First-principles data

We ran DFT (r2SCAN) on Ti4Fe2Ru7Al [R-3m] and found that its volume is 13.9 Å³/atom. We ran hybrid DFT (HSE06) on MnMgP [Pnma, No. 62] and found that its calculated band gap is 0.00 eV. When GeSn2C3 [P3m1] is calculated with DFT (PBEsol), the lowest optical phonon at the zone centre (negative if imaginary) is 60.15 cm⁻¹. When CuFe4Ta [F-43m, No. 216] is calculated with r2SCAN + SOC, the orbital moments (spins along a, Ta) is -0.061 μB, the orbital moments (spins along a, Fe) is 0.056 μB and the orbital moments (spins along a, Cu) is 0.003 μB. When AlCuLa3 [C2/m, No. 12] is calculated with DFT (r2SCAN), the permittivity at 633 nm (ε1) is -6.6 and the permittivity at 633 nm (ε2) is 21. When OsAg3Na2O6 [C2/m, No. 12] is calculated with DFT (r2SCAN), the sizes of spin moments (with spin-orbit coupling, Os) is 0.30 μB. We ran DFT (r2SCAN) on In2Zr [I4_1/amd, No. 141] and found that its net moment is 0.00 μB/atom. When Ga3ZnBa6 [P2_1/m, No. 11] is calculated with DFT (r2SCAN), the net moment is 0.00 μB/atom. When the (11-21) surface of Zn3MnS4 [P3m1] is calculated with r2SCAN+rVV10 (remark: may be polar), the surface energy is 0.87 J/m2. When Sc3GaO [Pm-3m] is calculated with DFT (r2SCAN), the volume is 16.3 Å³/atom. We ran DFT (r2SCAN) on Pd2Sr3RaO4F4 [P4mm, No. 99] and found that its states at the Fermi level per eV per atom of its element (Ra 6d) is 0.015, its states at the Fermi level per eV per atom of its element (Sr 4d) is 0.024, its states at the Fermi level per eV per atom of its element (Pd 4d) is 0.80, its states at the Fermi level per eV per atom of its element (O 2p) is 0.34 and its states at the Fermi level per eV per atom of its element (F 2p) is 0.003. When a neutral Sn vacancy in Sn2Au2Sr [P4/nmm, No. 129] (2b site (0.75, 0.25, 0.5), under Sn-rich conditions) is calculated with DFT (r2SCAN), the unrelaxed formation energy is 0.91 eV. When B2 PdMn ((001) biaxial strain, ε = +2.4%) is calculated with PBEsol+DMFT (remark: not the ground state), the largest lasting moment of a d shell in the paramagnet is 3.942 μB and the largest instantaneous moment of a d shell is 4.024 μB. When the (010) surface of La3Lu5Pd4 [Pm] is calculated with DFT (r2SCAN), the surface energy is 1.07 J/m2. When SbF3 [Ama2, No. 40] is calculated with r2SCAN+rVV10, the field gradient Vzz (Sb) is -35.8 ×10²¹ V/m², the field gradient's asymmetry (Sb) is 0.03, the quadrupole coupling size (Sb) is 470 MHz and the highest NQR line (Sb) is 141 MHz. Experimentally, it has a field gradient asymmetry of 0.052 (for Sb, at 298 K, by nuclear quadrupole resonance) and a quadrupole coupling of 527.1 MHz (for Sb, for ¹²¹Sb, at 298 K, by nuclear quadrupole resonance). When TaZrBa2S6 [P2_1/c, No. 14] is calculated with hybrid DFT (HSE06), the calculated band gap is 0.00 eV. We ran DFT (r2SCAN) on GaZn2Rh5B2 [P4/mbm, No. 127] and found that its permittivity at 633 nm (ε1) is 2.3 and its permittivity at 633 nm (ε2) is 16. When Ag3Cu3O2 [P1, No. 1] is calculated with hybrid DFT (HSE06), the volume is 13.3 Å³/atom. When Nb7Ti2 [C2/m, No. 12] (at 2 gigapascals) is calculated with DFT (LDA), the density of states within about 0.2 eV of the Fermi level is 1.562 states/eV per atom. We ran DFT (r2SCAN) on Ga4Ca [I4/mmm, No. 139] and found that its states at the Fermi level per eV per atom of its element (Ca 3d) is 0.11, its states at the Fermi level per eV per atom of its element (Ga 4s) is 0.031 and its states at the Fermi level per eV per atom of its element (Ga 4p) is 0.12. We ran DFT (r2SCAN) on In3PtIrY3 [P-6, No. 174] and found that its interband ε2 (0.5 eV) is 82, its interband ε2 (0.75 eV) is 55, its interband ε2 (1 eV) is 45, its interband ε2 (1.25 eV) is 29, its interband ε2 (1.5 eV) is 25 and its interband ε2 (2 eV) is 17. When Pt2NiLa6 [P2_1/c, No. 14] is calculated with DFT (r2SCAN), the electrons per atom (filled shells, Pt 5d) is 8.9 and the band centre from the Fermi level (filled shells, Pt 5d) is -3.61 eV. When Rb2SiSe4 [C2/m, No. 12] is calculated with r2SCAN+rVV10, the energy of formation is -1.00 eV/atom. We ran DFT (r2SCAN) on a neutral Cs vacancy in KCsS [P4/nmm, No. 129] (24-atom cell, μi = μi(pure element)) and found that its defect formation energy is 3.08 eV. We ran DFT (r2SCAN) on Zn16AgCa2 [R3m, No. 160] and found that its elastic constant (C11) is 141 GPa, its elastic constant (C12) is 51.6 GPa, its elastic constant (C13) is 46.4 GPa, its elastic constant (C33) is 155 GPa, its elastic constant (C44) is 35.9 GPa and its elastic constant (C14) is -2.4 GPa. We ran r2SCAN+rVV10 on amorphous Al57Si36Ca7 oxide (remark: a learned potential made the glass) and found that its mean Born charge (Al) is 2.72 e, its mean Born charge (Ca) is 2.37 e, its mean Born charge (O) is -1.73 e and its mean Born charge (Si) is 3.13 e. When MnGeO4 [Cmmm, No. 65] is calculated with r2SCAN+U, the energy of formation is -1.88 eV/atom. We ran r2SCAN+rVV10 on Y6CaTe8 [Fm-3m, No. 225] and found that its states at Fermi level with spin-orbit coupling is 0.32 per eV per atom. When a N substitutional on S in SnZnAg2S4 [I-4, No. 82] is calculated with r2SCAN with HSE06 band edges, the emission width at 300 K (electron capture at charge 0) is 0.24 eV. When Al2BeSiN4 [I-42m, No. 121] is calculated with Boltzmann equation in r2SCAN, the share of the lattice thermal conductivity that is tunnelling between modes at 300 K by the Boltzmann equation in r2SCAN is 0.29 %, the ratio of the best direction's lattice thermal conductivity to the worst's at 300 K by the Boltzmann equation in r2SCAN is 1.16, the lattice thermal conductivity in its worst direction at 300 K by the Boltzmann equation in r2SCAN is 102.01 W/(m K), the mean width of the phonons, as a share of their frequency, at 300 K by the Boltzmann equation in r2SCAN is 0.24 %, the mean lattice thermal conductivity at 300 K by the Boltzmann equation in r2SCAN is 107.50 W/(m K) and the mean lattice thermal conductivity in r2SCAN at 300 K in grains of 20 nm is 20.3 W/(m K). When Mn5Ge2 [Ibam, No. 72] (T = 300 K) is calculated with DFT (r2SCAN), the frequency below which heat is carried (50%) is 68 cm-1 and the frequency below which heat is carried (90%) is 183 cm-1. We ran r2SCAN+rVV10 on NiNF [P-3m1, No. 164] and found that its other spins edge below the valence band top is 0.10 eV and its other spins edge above the conduction band bottom is 1.85 eV.